Measured properties

La4Ti3O12 (12R, R-3, hexagonal axes, 57 atoms per cell) by measurement -> unit cell volume 698.5 Å³, or 12.26 Å³ per atom
Rb2NaAlF6 (Fm-3m, Z = 4, single crystal, single-crystal X-ray diffraction) by measurement -> unit cell volume 573.6 Å³, or 14.34 Å³ per atom
FeSi2 (α, P4/mmm, Z = 1) by measurement -> unit cell volume 37.46 Å³, or 12.49 Å³ per atom
Sc3Ga6Fe2 (Pnma, 44 atoms per cell, diffraction) by measurement -> unit cell volume 711.9 Å³, or 16.18 Å³ per atom